Calculated properties

rubidium hexachlorostannate(IV) in Fm-3m, no. 225 was studied in r2SCAN+rVV10, where its rms atomic displacement of rubidium per Cartesian direction at 0 K equals 0.059 Å, its rms atomic displacement of tin per Cartesian direction at 0 K equals 0.041 Å and its rms atomic displacement of chlorine per Cartesian direction at 0 K equals 0.066 Å.
Within DFT (r2SCAN), CuInHfS3 in P2_1/m, no. 11 is found to have a K of 37.9 GPa.
Within DFT (r2SCAN), the (101) surface of Ti2GeSi3 in C222_1, no. 20 is found to have a vacuum work function of 4.30 eV.
Experiment gives CoSn2 (I4/mcm) a volume of 18.42 Å³/atom (diffraction). cobalt distannide in I4/mcm, no. 140 was studied in PET-OMat-S (machine-learned potential), where its atomic volume equals 18.6 Å3/atom.
Within DFT (r2SCAN), La2ScIn3 in P4/mmm, no. 123 is found to have an interband contribution to ε2 at 0.5 eV of 53, an interband contribution to ε2 at 0.75 eV of 42, an interband contribution to ε2 at 1 eV of 38, an interband contribution to ε2 at 1.25 eV of 37, an interband contribution to ε2 at 1.5 eV of 30 and an interband contribution to ε2 at 2 eV of 20.
Ca2Ti2O5 in P4/mmm was studied in LAK, where its mean density of states in a window of roughly ±0.2 eV centred on EF equals 0.212 states/eV per atom.
the In0.875Al0.125As0.0625P0.9375–In0.625Al0.375As0.625P0.375 heterointerface, (001) orientation, at the in-plane lattice constant of InP was studied in HSE06+SOC, where its conduction-band offset (second layer minus the first layer) equals 0.077 eV, its valence-band offset (first layer minus the second layer) equals -0.120 eV, its theoretical band gap of the first layer equals 1.514 eV and its theoretical band gap of the second layer equals 1.472 eV.
Within AM05, Fe2Co2Pd4As3P in Fmm2, no. 42 is found to have a theoretical bandgap energy of 0.00 eV.
Sr3TiO5 in I4/mcm, no. 140 was studied in GW (G0W0@r2SCAN), where its theoretical minimum direct band gap equals 5.53 eV, its QP weight at the VBM equals 0.76, its QP renormalization factor Z_CBM equals 0.80, its theoretical band gap with SOC equals 5.49 eV and its theoretical minimum vertical band gap in the presence of SOC equals 5.53 eV.
Cs2LiMoBr6 in Fm-3m, no. 225 was studied in r2SCAN+U+rVV10, where its mean atomic spin moment of molybdenum including its induced spin density equals 3 μB.
Within r2SCAN with HSE06's shift, glassy Ga22.2Sn14.8O63 (remark: a learned potential made the glass) is found to have a n(633 nm) of 1.988.
Within DFT (r2SCAN), Gd3WO6(BO3) in P6_3, no. 173 is found to have an ω_max of 1361 cm-1, a frequency of the highest longitudinal optical (LO) mode at the Γ point of 1361 cm-1, a centroid of the phonon DOS of 402 cm-1, a Debye temperature from the mean lattice vibrational frequency of 772 K, a maximum phonon gap of 322 cm-1 and a zero-point energy of 74.8 meV/atom.
Within r2SCAN+rVV10 with HSE06 band edges, BiOCl on ZrNBr is found to have a conduction-band offset (top layer minus the bottom layer) of -0.277 eV.
Within DFT (r2SCAN), Ca2Pd2Al in Fdd2, no. 43 is found to have an abs. cross section per particle volume (small sphere in water, 400–700 nm) of 34 μm²/μm³ and an abs. cross section per particle volume (small sphere in water, 700–1350 nm) of 4.6 μm²/μm³.
Within r2SCAN+rVV10, PtZnSi in F-43m, no. 216 is found to have a heat of formation of -0.44 eV atom⁻¹.
In experiments on UPdSn (P63/mmc), the band gap is 0 eV (CaIn2 type, a metal, no gap). Within DFT (r2SCAN), UPdSn in P6_3/mmc, no. 194 is found to have a theoretical bandgap energy of 0.00 eV.